{"formula": "RuCoLa2O8", "sg": "P-1", "xc": "r2SCAN+U", "mean Bader charge (La) [e]": 2.22, "mean Bader charge (Co) [e]": 1.44, "mean Bader charge (Ru) [e]": 2.32, "mean Bader charge (O) [e]": -1.03}
{"formula": "Ba4Nb14O23", "sg": "Cmmm", "xc": "r2SCAN", "resistivity times mean free path along worst axis [×10⁻¹⁶ Ω m²]": 94.6}
{"formula": "GaVSc2N", "sg": "P4/mmm", "xc": "r2SCAN", "quadrupole coupling size (V) [MHz]": 14.3, "highest NQR line (V) [MHz]": 3.07, "field gradient Vzz (Ga) [×10²¹ V/m²]": -1.09, "field gradient's asymmetry (Ga)": 0.00, "quadrupole coupling size (Ga) [MHz]": 4.52, "highest NQR line (Ga) [MHz]": 2.26}
{"formula": "Ti4BN2", "sg": "Cmcm", "xc": "r2SCAN", "highest phonon energy [meV]": 77}
{"formula": "Hf3Zr3MnBi2", "sg": "P-62m", "xc": "r2SCAN with spin–orbit coupling", "magnetic anisotropy constant [MJ/m³]": 1.01, "magnetic anisotropy energy [meV per magnetic atom]": 1.3}
{"formula": "AgGaS2(110) (I-42d) on a Si(110) (Fd-3m) substrate", "xc": "HSE06", "remark": "this method missed its lab check", "valence offset (film less substrate) [eV]": -1.20, "conduction offset (film less substrate) [eV]": -0.05}
{"formula": "GaCa3O", "sg": "Pm-3m", "xc": "r2SCAN", "field gradient Vzz (Ca) [×10²¹ V/m²]": -4.45, "field gradient's asymmetry (Ca)": 0.00, "quadrupole coupling size (Ca) [MHz]": 4.39, "highest NQR line (Ca) [MHz]": 0.941, "field gradient Vzz (Ga) [×10²¹ V/m²]": 3.87, "field gradient's asymmetry (Ga)": 0.00}
{"formula": "Ir3Si", "sg": "I4/mcm", "case": "dilute P dopant", "xc": "r2SCAN", "remark": "it replaces Si; with a chemical potential of -1.7 eV for the replaced atom", "heat of solution from its element [eV]": -0.89}
{"formula": "(110)-oriented Sn2BeMgAs4 surface", "sg": "I-4", "case": "top layer As, then MgSn, from the bulk band edges", "xc": "HSE06", "surface ionization energy [eV]": 5.14}
{"formula": "Zr2MgSe4", "sg": "P2/m", "xc": "r2SCAN", "colour CIELAB (L*)": 63, "colour CIELAB (a*)": -12, "colour CIELAB (b*)": 11, "colour CIELAB (C*)": 16}
{"formula": "RuNbSi", "sg": "Pnma", "case": "Mössbauer hyperfine parameters of 99Ru", "xc": "r2SCAN", "isomer shift against Ru metal (Ru) [mm/s]": -0.17, "quadrupole coupling (Ru) [mm/s]": 0.12, "field gradient Vzz (Ru) [×10²¹ V/m²]": 1.49, "field gradient's asymmetry (Ru)": 0.03}
{"formula": "chalcopyrite ZnSiAs2", "sg": "I-42d", "case": "(001) surface, ending in half a plane of As over ZnSi", "xc": "r2SCAN", "surface energy [J/m2]": 1.03}
{"formula": "2H-SnS2", "sg": "P-3m1", "case": "S on Sn's site", "xc": "r2SCAN+rVV10 with HSE06 band edges", "remark": "further charges may be stable", "zero phonon line (electron capture at charge +1) [eV]": 1.98, "relaxation energy (electron capture at charge +1) [eV]": 0.27, "mean phonon energy (electron capture at charge +1) [meV]": 33, "lower bound on the Huang Rhys factor (electron capture at charge +1)": 8.3, "classical barrier to nonradiative capture (electron capture at charge +1) [eV]": 2.69, "emission peak if radiative (electron capture at charge +1) [eV]": 1.71}
{"formula": "Dy9Sb5O5", "sg": "P4/n", "xc": "r2SCAN", "volume [Å³/atom]": 22.4, "experimental value": "volume 22.41 Å³/atom (296 K, diffraction)"}
{"formula": "InKS", "sg": "P2_1/m", "case": "+1% biaxial strain in the (001) plane", "xc": "r2SCAN+SOC", "energy relative to the unstrained cell [meV/atom]": 0.449, "mean in-plane stress, positive in tension [GPa]": 0.234}
{"formula": "RbSbP2S6", "sg": "P2_1", "xc": "r2SCAN+rVV10", "energy of formation [eV/atom]": -0.59}
{"formula": "Mg3Li2GeSi", "sg": "R3m", "xc": "HSE06", "calculated least direct gap [eV]": 1.13, "calculated band gap with spin-orbit coupling [eV]": 0.34}
{"formula": "HBO2", "sg": "P2_1/c", "case": "mobile electrons", "xc": "r2SCAN with spin–orbit coupling", "highest power factor over relaxation time (with a coefficient of at least 100 microvolt per K, 600 K) [×10¹⁰ W/(m K² s)]": 9.5, "highest power factor over relaxation time (with a coefficient of at least 100 microvolt per K, 900 K) [×10¹⁰ W/(m K² s)]": 21}
{"formula": "Sn2In2Au3", "sg": "C2/m", "xc": "r2SCAN", "shear modulus [GPa]": 15.3, "Young's modulus [GPa]": 42.6, "Poisson ratio": 0.39, "density [g/cm³]": 10.5, "hydrostatic bulk modulus [GPa]": 61.5, "universal anisotropy index": 5.4}
{"formula": "Tl6SeBr2Cl2", "sg": "C2/m", "xc": "r2SCAN+rVV10", "energy of formation [eV/atom]": -0.86}
{"formula": "CuSeO4", "sg": "P-1", "xc": "r2SCAN", "net moment [μB/atom]": 0.00}
{"formula": "InBi4Te7", "sg": "P-3m1", "xc": "r2SCAN+rVV10", "states at Fermi level with spin-orbit coupling [per eV per atom]": 0.41}
{"formula": "Sr3Mn2PuO9", "sg": "C2/m", "xc": "r2SCAN+U", "energy above hull [meV/atom]": 52, "density [g/cm³]": 6.60, "formation energy with spin-orbit coupling [eV/atom]": -2.840}
{"formula": "InZnRhNi", "sg": "F-43m", "xc": "r2SCAN", "interband ε2 (3 eV)": 7.2, "interband ε2 (5 eV)": 8.7}